Ba2ZnGa3Ge4 (P-4m2) by DFT (r2SCAN) => calculated E<sub>gap</sub> 0.00 eV
Ni<sub>3</sub>Sn (Pmmn, orthorhombic) by mBEEF => calculated E<sub>gap</sub> 0.00 eV [measured: Ni3Sn (P63/mmc): band gap 0 eV (metallic, no gap)]